First-principles data

Q: What does GGA-PBEsol give for Cr3Si-type Mo₃Pt?
A: The mean linear thermal expansivity at 300 K is 6.769 ppm/°C, the average Grüneisen parameter at 300 K is 2.241, the C_P(T = 300 K) is 98.44 J/(mol K) and the entropy S at T = 298.15 K is 137.24 J/(mol K).

Q: What does PBEsol+DMFT give for zvyagintsevite (Pd₃Pb)?
A: The coefficient of the T-linear term in the electronic heat capacity is 1.012 mJ/(mol K²).

Task: estimate the r²SCAN result for MgPt₄Cu₃ in Pmma, orthorhombic.
Answer: E above hull 56 meV atom⁻¹, cohesive energy of the solid 4.85 eV/atom, total DOS at the Fermi energy 0.41 per eV per atom, unrenormalized Sommerfeld coefficient γ_0 7.76 mJ/(mol K²), D_calc 14.87 g/cm^3 and energy of formation including the spin-orbit interaction -0.311 eV/atom

Q: What does r²SCAN+rVV10 give for Ba₂CdS₃ in Pnma, orthorhombic?
A: The phonon entropy at 50 K is 31.2 J/(mol K), the phonon entropy at 100 K is 86.4 J/(mol K), the phonon entropy at 200 K is 169.8 J/(mol K), the phonon entropy at 298 K is 225.0 J/(mol K), the phonon entropy at 600 K is 326.4 J/(mol K) and the phonon entropy at 1000 K is 402.6 J/(mol K).

Task: estimate the r²SCAN result for hexagonal Li₃Sb.
Answer: C_v(50 K) 21.2 J/(mol K), C_v(100 K) 47.2 J/(mol K), C_v(200 K) 76.8 J/(mol K), C_v(298 K) 88.0 J/(mol K), C_v(600 K) 96.4 J/(mol K) and C_v(1000 K) 98.4 J/(mol K)

Q: What does r²SCAN give for Ca₂RhZn₆ in P-3m1, trigonal?
A: The E above hull is 36 meV atom⁻¹, the cohesive energy of the solid is 2.39 eV/atom, the total DOS at the Fermi energy is 0.37 per eV per atom, the unrenormalized Sommerfeld coefficient γ_0 is 7.83 mJ/(mol K²) and the D_calc is 5.95 g/cm^3.

Q: What does r²SCAN give for ZnGa₂Al₄ in R-3m, rhombohedral?
A: The E above hull is 65 meV atom⁻¹, the cohesive energy of the solid is 3.01 eV/atom, the total DOS at the Fermi energy is 0.35 per eV per atom, the unrenormalized Sommerfeld coefficient γ_0 is 5.74 mJ/(mol K²) and the D_calc is 4.63 g/cm^3.

Task: estimate the PBEsol+DMFT result for NbCu in P4/nmm.
Answer: coefficient of the T-linear term in the electronic heat capacity 6.022 mJ/(mol K²)

Task: estimate the PBEsol+DMFT result for Rh₈Sn in I4/mmm, tetragonal.
Answer: coefficient of the T-linear term in the electronic heat capacity 50.679 mJ/(mol K²)

Q: What does r²SCAN+rVV10 give for amorphous silicon lanthanum magnesium potassium oxide (La/(Si+La+Mg+K) = 0.11, Mg/(Si+La+Mg+K) = 0.08, K/(Si+La+Mg+K) = 0.06) (remark: a learned potential made the glass)?
A: The lattice vibrational entropy at 300 K is 1.96 k_B per atom and the zero-point vibrational energy is 95.0 meV atom⁻¹.

Task: estimate the PBEsol+DMFT result for BaSrRu₂O₆ in P6₃/mmc, hexagonal (pressure: 6 GPa).
Answer: coefficient of the T-linear term in the electronic heat capacity 36.95 mJ/(mol K²)

Q: What does r²SCAN give for SmRhIn in P-62m, hexagonal?
A: The E above hull is 6 meV atom⁻¹, the total DOS at the Fermi energy is 0.65 per eV per atom, the unrenormalized Sommerfeld coefficient γ_0 is 4.62 mJ/(mol K²) and the D_calc is 9.35 g/cm^3.

Q: What does r²SCAN give for 4H-BaRuO3 in P63/mmc?
A: The phonon entropy at 50 K is 11.5 J/(mol K), the phonon entropy at 100 K is 35.5 J/(mol K), the phonon entropy at 200 K is 82.5 J/(mol K), the phonon entropy at 298 K is 120.5 J/(mol K), the phonon entropy at 600 K is 198.5 J/(mol K) and the phonon entropy at 1000 K is 260.0 J/(mol K).

Q: What does r²SCAN give for Er₂Ti₂O₇ in Fd-3m, cubic?
A: The phonon entropy at 50 K is 31 J/(mol K), the phonon entropy at 100 K is 76 J/(mol K), the phonon entropy at 200 K is 167 J/(mol K), the phonon entropy at 298 K is 244 J/(mol K), the phonon entropy at 600 K is 410 J/(mol K) and the phonon entropy at 1000 K is 544 J/(mol K).
In experiments on it, the standard entropy is 272 J/(mol K) (298.15 K, adiabatic calorimetry).

Q: What does r²SCAN give for LaCoIn₅ in P4/mmm, tetragonal?
A: The phonon entropy at 50 K is 47.6 J/(mol K), the phonon entropy at 100 K is 126.7 J/(mol K), the phonon entropy at 200 K is 233.8 J/(mol K), the phonon entropy at 298 K is 301.0 J/(mol K), the phonon entropy at 600 K is 421.4 J/(mol K) and the phonon entropy at 1000 K is 510.3 J/(mol K).

Q: What does PBEsol+DMFT give for CoGa₂Al₆ in P-62m, hexagonal?
A: The coefficient of the T-linear term in the electronic heat capacity is 6.291 mJ/(mol K²).